r2SCAN predicts that Ba2BiNbO6 (C2/m) (-0.8% uniaxial strain along [001]) has a calculated minimum direct energy gap of 2.413 eV. Experimentally, Ba2BiNbO6 (double perovskite, R-3) has a smallest direct gap of 3.24 eV (film, UV-vis transmission and reflection).